Calculated properties

We ran HSE06 on Cl substituting for O (4-fold site) in orthorhombic LaTiO3 in Pnma (1 in 24) and found that its density of electronic states g(E) within roughly 0.4 eV on either side of the Fermi level is 0.338 states/eV per atom. We ran r²SCAN on Mn2CoAl in F-43m and found that its D(EF) is 0.22 per eV per atom. When a-(TiO₂)₀.₈₃(Al₂O₃)₀.₁₇ is calculated with r²SCAN+rVV10 (remark: a learned potential made the glass; this method failed its lab check; its conductivities tend to be low), the Allen-Feldman thermal conductivity at 100 K is 0.530 W/(m·K), the Allen-Feldman thermal conductivity at 150 K is 0.800 W/(m·K), the Allen-Feldman thermal conductivity at 200 K is 1.00 W/(m·K), the Allen-Feldman thermal conductivity at 250 K is 1.15 W/(m·K), the Allen-Feldman thermal conductivity at 400 K is 1.39 W/(m·K) and the Allen-Feldman thermal conductivity at 500 K is 1.47 W/(m·K). We ran r²SCAN+rVV10 on amorphous Si66Al34 oxynitride with 45% N (remark: a learned potential made the glass; this method failed its lab check; its conductivities tend to be low) and found that its Allen-Feldman thermal conductivity at 600 K is 1.57 W/(m·K). When Cd₂CoO₄ in P2₁/c, #14 is calculated with r²SCAN+U, the electron DOS mass mde is 2.4 m_0, the effective density of states in the conduction band at room temperature is 9.4e+19 cm^-3, the energy difference from the first conduction band to the next with the same spin is 0.00 eV, the hole effective mass is 2.9 m_0, the valence band DOS mass is 3.4 m_0 and the effective valence band density of states (300 K) is 1.6e+20 cm^-3. When TeOBr₂I₂ in C2/m, #12 (on the lattice of WOBr2I2) is calculated with r²SCAN+rVV10, the density of electronic states g(E) within roughly 0.2 eV on either side of the Fermi level is 0.650 states/eV per atom. Experiment gives Na2SO3 (P-3) a volume of 13.10 Å³/atom (diffraction). When sodium sulfite in P-3, #147 is calculated with vdW-DF3-opt2, the atomic volume is 13.1 Å^3/atom. We ran r²SCAN on Ti₆ZnBi in P-6m2, #187 and found that its Im ε_inter at ħω = 3 eV is 14 and its Im ε_inter at ħω = 5 eV is 9.0. We ran r²SCAN on V₂MoZn in P4/mmm, #123 and found that its relative change in magnetic moment per unit volumetric strain, (dM/M)/(dV/V) is 5.04 and its inverse volume compressibility is 156 GPa. We ran r²SCAN on Sc₂RhSn₆ in Cmmm, #65 and found that its hyperbolic bandwidth is 0.00 eV and its average interband dielectric loss factor ε″ over the 800–2500 nm band is 38. When a neutral Mg vacancy in Mg2HgSe3 in Cc (Mg-rich) is calculated with r²SCAN+rVV10, the E_form is 4.98 eV. We ran r²SCAN + spin-orbit coupling on p-type conduction in SnGe₂Si in I-42d, #122 (remark: The undoped crystal's own electrons and holes change the coefficient by 10 μV/K or more up to 10¹⁸ per cm³ at 600 K and up to 10¹⁹ at 900 K, and the second set's often at heavier doping and lower temperature too. Those values, of which some even have their sign reversed, hang on the gap, and on giving electrons and holes the same relaxation time. r2SCAN usually makes a gap too narrow. HSE06 gives these bands a gap of 0.92 eV) and found that its absolute Seebeck coefficient S(T = 900 K) at doping level N = 1e+18 cm⁻³ is -28 μV K⁻¹, its absolute Seebeck coefficient S(T = 900 K) at doping level N = 1e+19 cm⁻³ is 337 μV K⁻¹, its absolute Seebeck coefficient S(T = 900 K) at doping level N = 1e+20 cm⁻³ is 213 μV K⁻¹ and its absolute Seebeck coefficient S(T = 900 K) at doping level N = 1e+21 cm⁻³ is 87 μV K⁻¹. When Sc₁₂Ni₅Ga in Immm, #71 is calculated with r²SCAN, the σ_abs/V for a small spherical nanoparticle in water at λ = 400–700 nm is 18 μm²/μm³ and the σ_abs/V for a small spherical nanoparticle in water at λ = 700–1350 nm is 5.2 μm²/μm³. We ran LDA on FeAsTe in P2₁/c, #14 and found that its atomic volume is 17.3 Å^3/atom. We ran r²SCAN shifted to the HSE06 gap on ZnBe₂Cl₆ in C2/c, #15 and found that its real part of the refractive index at 589 nm with the electric field 56° off the a axis is 1.71, its index of refraction along b at a wavelength of 589 nm is 1.71 and its n(589 nm) at 32° from c is 1.72. When interstitial H in AgAlP2S6 in Fdd2 (in the growth that favours it most) is calculated with r²SCAN with HSE06 band edges, the E_form at the VBM (q = +1) is -0.02 eV, the E_form at the VBM (q = 0) is 2.03 eV and the E_form at the VBM (q = -1) is 3.37 eV. We ran r²SCAN+U on BaAc2Mn2O7 in I4/mmm and found that its density of states at the Fermi level with spin-orbit coupling is 0.08 per eV per atom. When Sc₄Bi₃ in I-43d, #220 is calculated with r²SCAN+rVV10, the scandium 3d density of states at the Fermi energy per eV per scandium atom is 0.47, the bismuth 6s density of states at the Fermi energy per eV per bismuth atom is 0.005 and the bismuth 6p density of states at the Fermi energy per eV per bismuth atom is 0.087. We ran r²SCAN+U+rVV10 on CoRe₂O₈·4H₂O in P-1, #2 and found that its elastic constant C45 is -1.7 GPa, its elastic constant C46 is -3.2 GPa and its elastic constant C56 is -0.8 GPa. When MnRhTiS₄ in Cm, #8 is calculated with HSE06, the theoretical bandgap Eg for a single spin orientation is 1.42 eV. We ran PBEsol + spin-orbit coupling on Ta₄N₅ in I4/m, #87 and found that its plasma frequency is 5.4 eV, its root mean square electron velocity on the Fermi surface is 0.86 ×10⁶ m/s, its electronic density of states N(EF) for both spin directions is 0.17 per eV per atom, its λep is 0.70, its transport electron-phonon coupling constant is 1.01 and its λtr-weighted median phonon energy is 16 meV. When Cs₅Cd₂Tl₁₁ in Amm2, #38 is calculated with r²SCAN, the E_form is -0.18 eV atom⁻¹. We ran r²SCAN + spin-orbit coupling on Ag₂C₂O₅ in P1, #1 and found that its spin-orbit-induced spin splitting in the valence band is 15 meV and its conduction band spin-splitting energy is 0.00 meV. When a-(SnO₂)₀.₆₃₆(In₂O₃)₀.₁₃₆(SiO₂)₀.₁₃₆(WO₃)₀.₀₉₁ is calculated with r²SCAN+rVV10 (remark: a learned potential made the glass), the harmonic phonon specific heat at 500 K is 0.451 J/(g K) and the harmonic phonon specific heat at 600 K is 0.468 J/(g K).